Computed values

AlH3 (space group R-3c), -1% biaxial strain in the (10-10) plane
functional: DFT-PBEsol
calculated band gap: 2.52 eV
measured: unstrained AlH3 (R-3c): optical gap = 3.72 eV (powder, UV-vis diffuse reflectance absorption edge)